Computed values

InTaO4 in Pnc2
functional: DFT-r2SCAN
remark: signs depend on the cell's orientation
piezoelectric stress coefficient e15: 0.48 C/m²
piezoelectric stress coefficient e24: 2.01 C/m²
piezoelectric stress coefficient e31: -0.02 C/m²
piezoelectric stress coefficient e32: 0.47 C/m²
piezoelectric stress coefficient e33: 1.29 C/m²

ordered GeSe₀.₂₅S₀.₇₅ in P-1, triclinic, at 300 kelvin
functional: r2SCAN+rVV10
median v_g of heat-carrying phonons along the κ_max direction: 1.8 km/s
median phonon lifetime (heat-carrying modes, κ_max direction): 12 ps

La₃Pt₄Al₇ in C2/m, monoclinic, (20-3) face
functional: r2SCAN+rVV10
surface energy: 1.35 J/m^2

Ca₆Mg₂N in Fm-3m, cubic, neutral N-site vacancy, cell size N_atoms = 36
functional: DFT-r2SCAN
avg. 1NN radial relaxation around the defect (+ outward, − inward): 0.209 angstrom
maximum host-atom displacement: 0.209 angstrom

Pb2SeS in R-3m
functional: r2SCAN+rVV10
calculated band gap E_g: 0.57 eV
measured: PbS0.5Se0.5 (alloy, Fm-3m): band gap 0.33 eV (300 K)

CaMnGa₄ in Pmma, orthorhombic
functional: DFT-r2SCAN
mean Ca Bader volume: 14.0 Å^3
mean Mn Bader volume: 14.5 Å^3
mean Ga Bader volume: 20.1 Å^3

NaSr₃SbO₆ in R-3c, rhombohedral
functional: DFT-r2SCAN
mean vibrational wavenumber of the Na sublattice: 229 cm-1
mean vibrational wavenumber of the Sr sublattice: 144 cm-1
mean vibrational wavenumber of the Sb sublattice: 244 cm-1
mean vibrational wavenumber of the O sublattice: 388 cm-1

TmBi₂O₄Br in P4/mmm, tetragonal, biaxially strained by -1.5% in the (001) plane
functional: v2-sregTM
DOS near E_F (about ±0.2 eV): 0.634 states/eV per atom
near-E_F spin polarization: -100 %
maximum local spin moment: 1.913 μ_B

Zr₂Fe₃Rh in P6₃/mmc, hexagonal
functional: DFT-r2SCAN
real part ε_1 of the complex permittivity for 633 nm light: -1.8
imaginary part of the dielectric function at 633 nm: 29

ScTiCoNi in F-43m, cubic
functional: DFT-r2SCAN
minimum Sc–Co interatomic distance: 2.66 angstrom
minimum Ti–Co interatomic distance: 2.66 angstrom
minimum Ti–Ni interatomic distance: 2.66 angstrom

NiZnGa2 in Cmcm
functional: DFT-r2SCAN
real part ε_1 of the complex permittivity for 633 nm light: 7.2
imaginary part of the dielectric function at 633 nm: 28

NaAgTe₂Se₄ in I-42m, tetragonal
functional: r2SCAN+rVV10
ΔH_f: -0.23 eV/atom

Ta₂Mn₃Ru in P6₃/mmc, hexagonal, 99Ru Mössbauer parameters
functional: DFT-r2SCAN
Ru IS vs. Ru metal: 0.22 mm/s
Ru quadrupole interaction eQV_zz: -0.11 mm/s
principal component of the electric field gradient at the ruthenium site: -1.44 ×10²¹ V/m²
η_Q(Ru): 0.17

La₃SiN in P4/mbm, tetragonal
functional: r2SCAN+rVV10
interband ε_2 averaged over 800–2500 nm: 19

Sn(BF₄)F in Cc, monoclinic
functional: r2SCAN+rVV10
elastic tensor component C46: 0.2 GPa

PdH on α-Ga2O3(0001)
functional: r2SCAN with HSE06 band edges
remark: this method failed its lab check
Φ_Bn: 1.92 eV
Φ_Bp: 2.70 eV